Simulation summary

compound & symmetry & system & method & remark & highest-frequency Γ mode without LO–TO splitting [cm^-1] & observed \\
\hline
Ti-Co-Bi compound TiCoBi & No. 216 & - & PET-OMat-S+D3(BJ) (machine-learned potential) & without LO-TO splitting & 246 & - \\
Ca2HgF6 (calcium mercury fluoride) & No. 164 & - & r2SCAN+rVV10 & without LO-TO splitting & 410 & - \\
zinc(II) selenide (ZnSe) & - & - & PBEsol & without LO-TO splitting & 210 & highest zone-centre phonon 205 cm⁻¹ (zinc blende, powder, 300 K, Raman scattering) \\
zinc-blende SiGe & No. 216 & -2.4% (001) biaxial strain, out-of-plane dimension fixed & Tersoff (force field) & without LO-TO splitting & 478 & Si0.5Ge0.5 (diamond-type random alloy, Fd-3m): highest zone-centre phonon 490 cm⁻¹ (film, 300 K, Raman scattering) \\
antifluorite Na2Se & Fm-3m & - & LDA & without LO-TO splitting & 184 & - \\
Y-Ga-Pb compound YGaPb & No. 216 & - & PET-OMAD-S (machine-learned potential) & without LO-TO splitting & 154 & - \\
cubic lithium sulphide & - & - & PBE & without LO-TO splitting & 374 & highest zone-centre phonon 373 cm⁻¹ (powder, Raman spectroscopy) \\
Ti2MoCN2 & No. 107 & - & PET-OMat-S (machine-learned potential) & without LO-TO splitting & 685 & - \\
wurtzite InAs & P63mc & - & PBEsol & without LO-TO splitting & 211 & InAs (P63mc): highest zone-centre phonon 217.2 cm⁻¹ (nanostructure, 78 K, Raman scattering) \\
hexagonal close-packed lutetium & - & - & PBE & without LO-TO splitting & 121 & - \\
sodium pentazolate (NaN5) & No. 38 & - & r2SCAN & without LO-TO splitting & 1271 & - \\
Rh-Pt-Ni-Al compound RhPtNiAl3 & No. 99 & - & PET-OMat-S (machine-learned potential) & without LO-TO splitting & 349 & - \\
In-Au-Pd-Ag compound InAuPdAg & No. 156 & - & r2SCAN & without LO-TO splitting & 185 & - \\
LiBPbO4 & No. 82 & - & PBEsol & without LO-TO splitting & 914 & - \\
Ni-Ag-Rh compound NiAgRh2 & No. 139 & - & PET-OMat-S (machine-learned potential) & without LO-TO splitting & 232 & - \\
AgCuSn2 & P-3m1 & - & PET-OMat-S (machine-learned potential) & without LO-TO splitting & 182 & - \\
zinc-blende beryllium sulphide & No. 216 & uniaxial [111] strain of -1.5% & PBE & without LO-TO splitting & 578 & - \\
2H-LiNbS2 & No. 194 & - & PBEsol & without LO-TO splitting & 463 & - \\
MgCNi3 & No. 221 & biaxial ε∥ = +2%, (001) plane & PBEsol & without LO-TO splitting & 657 & - \\
Ti-Ag-Al compound TiAgAl2 & No. 119 & - & PBEsol & without LO-TO splitting & 322 & - \\
B2 RhAl & Pm-3m & at 6 GPa & PBEsol & without LO-TO splitting & 307 & - \\
SrMg2As2 (strontium magnesium arsenide) & No. 139 & - & r2SCAN & without LO-TO splitting & 322 & - \\
alpha-lead monoxide & No. 129 & - & LDA & without LO-TO splitting & 420 & - \\
L12 Ni3Sn & Pm-3m & - & PBEsol & without LO-TO splitting & 262 & - \\
BN & F-43m & -1.5% biaxial strain in the (001) plane & SevenNet-0+D3(BJ) (machine-learned potential) & without LO-TO splitting & 828 & unstrained BN (zinc blende, F-43m): highest zone-centre phonon 1055 cm⁻¹ (UV Raman) \\
TaNbN2 (tantalum niobium nitride) & No. 44 & - & PBEsol & without LO-TO splitting & 598 & - \\
chernovite-(Y) (yttrium arsenate) & - & - & PBEsol & without LO-TO splitting & 863 & highest zone-centre phonon 896 cm⁻¹ (Raman) \\
B2 LuAu & Pm-3m & - & r2SCAN & without LO-TO splitting & 87 & - \\
LiMg2IO6 & R3 & - & r2SCAN & without LO-TO splitting & 714 & - \\
cinnabar-type HgSe & P3121 & - & r2SCAN+rVV10 & without LO-TO splitting & 221 & HgSe (F-43m): highest zone-centre phonon 133 cm⁻¹ (90 K, Raman scattering) \\
gamma titanium aluminide & - & biaxial ε∥ = +1.5%, (001) plane & PET-MAD-S 1.6 (machine-learned potential) & without LO-TO splitting & 330 & - \\
matlockite (PbFCl) & No. 129 & - & PBEsol & without LO-TO splitting & 288 & - \\